Calculated properties

r2SCAN + spin-orbit coupling gives LiBF<sub>4</sub>·H<sub>2</sub>O in Pnna, No. 52 a r²SCAN bandgap including SOC of 8.04 eV.

r2SCAN + spin-orbit coupling predicts that C<sub>4</sub>H<sub>10</sub>I<sub>3</sub>NZr in P-1, No. 2 has a r²SCAN bandgap including SOC of 2.17 eV.

r2SCAN + spin-orbit coupling gives C16H14N2OS2 in C2 a r²SCAN bandgap including SOC of 2.08 eV.

r2SCAN + spin-orbit coupling predicts that K2InCl5·H2O in Pnma has a r²SCAN bandgap including SOC of 4.26 eV.

r2SCAN + spin-orbit coupling predicts that Ag<sub>5</sub>PS<sub>4</sub>Cl<sub>2</sub> in Amm2, No. 38 has a r²SCAN bandgap including SOC of 1.81 eV. In the lab, it shows a band gap of 2.71 eV (powder, UV-vis-NIR diffuse reflectance).

r2SCAN + spin-orbit coupling gives Ba<sub>2</sub>CePoO<sub>6</sub> in R-3, No. 148 a r²SCAN bandgap including SOC of 1.42 eV.

r2SCAN + spin-orbit coupling predicts that Cs<sub>3</sub>Pb<sub>2</sub>I<sub>2</sub>Cl<sub>5</sub> in I4/mmm, No. 139 has a r²SCAN bandgap including SOC of 1.65 eV.

r2SCAN + spin-orbit coupling predicts that C<sub>15</sub>H<sub>26</sub>Br<sub>2</sub>N<sub>2</sub>Zn in P1, No. 1 has a r²SCAN bandgap including SOC of 5.11 eV.